Calculated properties

- AgMg5 (P-62m, no. 189): r²SCAN elastic stiffness C11 85.3 GPa, elastic stiffness C12 30.9 GPa, elastic stiffness C13 23.4 GPa, elastic stiffness C33 103 GPa, elastic stiffness C44 33.6 GPa
- Ca2Zn15Al2 (R-3m), (11-20) surface: r²SCAN r2SCAN E_ads(N2, molecular) -0.27 eV
- Ac2HfN2S2 (I4/mmm, no. 139), uniaxial strain ε = -1.5% along [001]: r²SCAN atomic volume 19.9 Å³/atom
- Ga2SeTe2 (Cc): WC calculated energy band gap 1.13 eV [experiment: Ga2SeTe2 (defect zincblende with ordered vacancy planes, F-43m): band gap 1.22 eV (optical transmission and reflectance)]
- AlCaIrTi (P4/nmm, no. 129), -1.5% (110) biaxial strain: LAK energy difference ΔE with respect to the unstrained lattice 5.335 meV atom⁻¹, half-trace of the in-plane stress tensor (compression negative) -3.001 GPa
- Bi2Se2S (Pnma), S on Bi's site, site 4c at 0.01 0.25 0.17: DD-RSH-CAM (+1/-1) level relative to the valence band maximum 0.62 eV, (+1/-1) level's depth below the conduction band minimum 0.85 eV
- ordered Mg0.25Cd0.25Zn0.5Te (I-42m, no. 121): r2SCAN+rVV10 atomic volume 31.0 Å³/atom
- WCrFe (Imma): r²SCAN formation energy 0.23 eV per atom
- AgAl3Sc12 (P4/mmm, no. 123): r²SCAN principal EFG component Vzz at the Ag site -1.57 ×10²¹ V/m², Ag-site field-gradient asymmetry parameter 0.00
- AsBr2Ca4P (P2/m, no. 10), neutral Br-on-P antisite defect (BrP), 32-atom supercell, elemental reference states: r²SCAN ΔEf 1.05 eV
- Al3Ru4Ta (Pmmm, no. 47): SevenNet-0 (machine-learned potential) formation energy -0.70 eV per atom
- rock-salt gallium nitride (Fm-3m, no. 225), -0.75% (110) biaxial strain: N12 atomic volume 9.1 Å³/atom [experiment: unstrained GaN (P63mc): volume 11.52 Å³/atom (diffraction)]